{"formula": "SrSb2", "sg": "P21/m", "xc": "r2SCAN+rVV10", "absorption cross section per unit volume of a small sphere in water from 400 to 700 nm [μm²/μm³]": 12, "absorption cross section per unit volume of a small sphere in water from 700 to 1350 nm [μm²/μm³]": 3.2}
{"formula": "Al2Ga2Se4TeS", "sg": "P1", "xc": "DFT (r2SCAN)", "remark": "doubtful", "me* [m₀]": 0.44}
{"formula": "MgBe2Te3", "sg": "Cc", "xc": "hybrid DFT (HSE06)", "computed bandgap energy [eV]": 2.8}
{"formula": "Mg4TeSe2S", "sg": "P-4m2", "xc": "a hybrid's calculation of manganese's light (HSE06 ΔSCF on r2SCAN+U's structure, scaled to measurement)", "emission energy Eem of Mn²⁺ [eV]": 2.165}
{"formula": "KIF2", "sg": "P63/mmc", "case": "+3% biaxial strain in the (10-10) plane", "xc": "DFT (r2SCAN)", "wavenumber of the lowest-lying optical phonon at the Brillouin zone centre (negative if imaginary) [cm^-1]": -30.94}
{"formula": "Ag2AsPS4", "sg": "P1", "xc": "r2SCAN+rVV10", "hole eff. mass (6° from [1−1−1]) [m₀]": 0.59, "hole eff. mass (7° from [101]) [m₀]": 1.8, "hole eff. mass (23° from [11−1]) [m₀]": 4.7}
{"formula": "WMo2O7", "sg": "P212121", "xc": "r2SCAN+rVV10", "mass per unit volume [g/cm^3]": 7.19, "decomposition energy ΔEd (compound minus competing phases) [meV per atom]": 24, "cohesive energy [eV atom⁻¹]": 6.24, "DOS at the Fermi level [per eV per atom]": 0.16}
{"formula": "Y2NiSn3", "sg": "Cm", "xc": "DFT (r2SCAN)", "electron occupation of the 4d subshell per yttrium atom": 2.2, "yttrium 4d band centre (filled states only, Fermi level at zero) [eV]": -2.13, "electron occupation of the 3d subshell per nickel atom": 8.9, "nickel 3d band centre (filled states only, Fermi level at zero) [eV]": -1.87, "electron occupation of the 5s subshell per tin atom": 1.4, "tin 5s band centre (filled states only, Fermi level at zero) [eV]": -7.70}
{"formula": "CaY5Te6", "sg": "C2/m", "xc": "r2SCAN+rVV10", "unscreened Drude plasma energy [eV]": 4.08, "unscreened plasma energy (minimum over polarisation directions) [eV]": 3.63, "lowest bulk plasmon energy [eV]": 15.77, "plasmonic FOM (−Re ε/Im ε) at 633 nm": 0.31, "solar-weighted absorptance of an optically thick sample [%]": 46, "visible light transmittance of a 10 nm film [%]": 80}
{"formula": "strontium dichromate", "sg": "P42/nmc", "xc": "DFT (r2SCAN)", "hole effective mass in the ab plane [m₀]": 36, "hole effective mass along the c axis [m₀]": 27}
{"formula": "TiPt8", "sg": "I4/mmm", "xc": "DFT (r2SCAN)", "superconducting critical temperature Tc at μ* = 0.10 [K]": 0.29, "superconducting critical temperature Tc at μ* = 0.16 [K]": 0.00}
{"formula": "CrVO3", "sg": "P-1", "xc": "r2SCAN+U", "me* [m₀]": 9.40}
{"formula": "RaMg2TeS2", "sg": "Immm", "case": "on the lattice of RaMg2SeS2", "xc": "DFT-PBEsol", "computed bandgap energy [eV]": 1.1}
{"formula": "Be4AlC2N", "sg": "P3m1", "xc": "hybrid DFT (HSE06)", "computed smallest direct band-gap energy Eg,dir [eV]": 4.12}
{"formula": "indium(I) chloride", "sg": "Cmcm", "case": "H in an interstitial position", "xc": "the study of a defect in HSE06 (with r2SCAN+rVV10's lattice and size correction)", "HSE06 donor ionization energy [eV]": 0.76, "HSE06 defect acceptor level above the VBM [eV]": 0.68, "depth of the deepest CTL from the closest band edge (HSE06 hybrid functional) [eV]": 0.68, "HSE06 ΔE_form(H_i, q = +1) at the top of the valence band with the chemical potential taken from H2 gas [eV]": 0.98}
{"formula": "ordered Ba0.5Sr0.25Ca0.25", "sg": "P2/m", "xc": "DFT (r2SCAN)", "worst-axis ρ0λ [×10⁻¹⁶ Ω m²]": 54.8}